DFT results

PBE run on rock-salt NaF (Fm-3m) finished: volume = 13.1 Å^3/atom; vs measured: volume 12.44 Å³/atom (303 K, diffraction)
PBEsol+DMFT at 600 K with a fixed double counting, paramagnetic run on PdCoO₄ (P2/m), double counting: fixed, kelvin: 600 finished: paramagnetic DMFT band gap = 0.0 eV, mass enhancement m*/m from DFT+DMFT = 3.6, Sommerfeld constant per formula unit calculated within DMFT = 53.2 mJ/(mol K²), largest long-lived local moment of the paramagnet along a single axis from dynamical mean-field theory = 0.8 Bohr magnetons, highest DMFT-calculated instantaneous local moment along the quantization axis = 1.54 Bohr magnetons
r2SCAN run on ZnAu₂Cu (Fm3̄m) finished: heat of formation = -0.15 eV/atom
PBEsol on HSE06 bands with spin–orbit coupling run on CdMgSSe (P3m1) finished: μn (directional avg., T = 300 K) = 271.2 cm²/Vs, basal-plane electron mobility at 300 K = 279.8 cm²/Vs, electron mobility along the c axis at 300 K = 254.0 cm²/Vs, orientation-averaged mobility of holes at 300 K = 16.94 cm²/Vs, hole mobility in the ab plane at 300 K = 18.87 cm²/Vs, hole mobility along the c axis at 300 K = 13.07 cm²/Vs
r2SCAN+rVV10 run on CsPbCl3 (Cmcm) finished: ρ = 4.52 g/cm³, decomposition energy (negative if stable) = 13 meV atom⁻¹, cohesive energy per atom = 3.39 eV/atom; vs measured: CsPbCl3 (cubic perovskite, Pm-3m): density 4.168 g/cm³ (323 K, X-ray density)
GW (G₀W₀@LDA) run on HfTiO4 (P4/mmm) finished: theoretical smallest valence-to-conduction band gap at the same k-point = 2.821 eV
LDA run on NiO₈ICl (R3), N(O) defect (site 2 of 4), 1/24 substitution finished: net μ_spin per cell = 7 Bohr magnetons, largest local magnetic moment (spin contribution) = 1.548 Bohr magnetons
r2SCAN run on ε-Fe2N (P-31m) (remark: the magnetic order is undecided) finished: magnetic moment per atom = 0.63 μ_B/atom; vs measured: Fe2N (ζ, Pbcn): saturation moment per atom 0.033 μB (0 K)
PET-MAD-S 1.6 (machine-learned potential) run on NbSSe, sheet, +1.5% uniaxial strain in its plane, at right angles to a shortest lattice vector, other dimensions held finished: E_strain = 1.589 meV atom⁻¹, in-plane uniaxial stress (+ tensile, − compressive) = 1.006 N/m
MEAM (force field) run on Ir (iridium), biaxially strained by +3% in the (001) plane finished: E_strain = 45.64 meV atom⁻¹, mean biaxial stress (tension positive) = 16.28 GPa
PBEsol+DMFT at 600 K, paramagnetic run on MnB2O4 (Pc), double counting: following, kelvin: 600 finished: PM-phase electronic gap within DMFT = 6.2 eV, largest long-lived local moment of the paramagnet along a single axis from dynamical mean-field theory = 4.9 Bohr magnetons, highest DMFT-calculated instantaneous local moment along the quantization axis = 4.88 Bohr magnetons
PBEsol run on Sr3Ca3Au2ZnHg (Amm2) finished: near-Fermi-level density of states (DOS, window half-width ≈ 0.2 eV) = 0.576 states/eV per atom
r2SCAN+rVV10 run on CuBaSi₂As₃ (P2₁/m) finished: volume = 22.7 Å^3/atom
r2SCAN run on NbSrO₃ (Pnma) finished: ρ = 5.80 g/cm³, decomposition energy (negative if stable) = -1 meV atom⁻¹, cohesive energy per atom = 6.45 eV/atom, DOS(EF) = 0.26 per eV per atom
LDA run on B₂NAs (P4̄m2), (001) biaxial strain, ε∥ = +2%, ε⊥ = 0 finished: E_strain = 11.40 meV atom⁻¹, mean biaxial stress (tension positive) = 9.395 GPa
PBE+D3(BJ) run on MgLi2O2 (P-3m1) finished: directionally averaged hole effective mass (harmonic mean) = 1.263 m_0, modulus of rigidity (Hill average) = 93.07 GPa, VRH-averaged elastic modulus E = 220.9 GPa, second-order elastic constant C11 = 247.9 GPa, second-order elastic constant C12 = 65.07 GPa
r2SCAN run on Mn₂TcP₂ (P4₂/nmc) finished: maximum local magnetic moment = 2.76 Bohr magnetons, Js = 0.94 T, magnitude of the spin polarisation of the Fermi-level density of states = 33 %, min(E_non-FM) − EFM = 10 meV per magnetic atom
r2SCAN+rVV10 run on CoO(OH) (cobalt(III) oxide hydroxide) (Pmn2₁) finished: theoretical minimum direct energy gap = 1.60 eV
r2SCAN+rVV10 run on SrBaSb (I4/mmm) finished: ρ = 4.77 g/cm³, decomposition energy (negative if stable) = -10 meV atom⁻¹, cohesive energy per atom = 3.44 eV/atom, DOS(EF) = 0.24 per eV per atom
r2SCAN+rVV10 run on MnBr₃ (manganese(III) bromide) (P3̄1m) finished: heat of formation = -0.91 eV/atom
PBEsol run on RbN₃ (rubidium azide) (P4/mmm), biaxially strained by +3% in the (100) plane finished: lowest q = 0 optical phonon frequency ν_opt (minus sign if imaginary) = 83.11 cm-1
r2SCAN+rVV10 run on Y2SeI2 (P-3m1) finished: volume = 31.3 Å^3/atom
r2SCAN run on Sn₄Ir₄Sr₃ (I4̄3m) finished: ρ = 9.37 g/cm³, cohesive energy per atom = 4.85 eV/atom, DOS(EF) = 0.69 per eV per atom
MACE-MPA-0 (machine-learned potential) run on Ti₂CO (R3̄m) finished: lowest q = 0 optical phonon frequency ν_opt (minus sign if imaginary) = 184.5 cm-1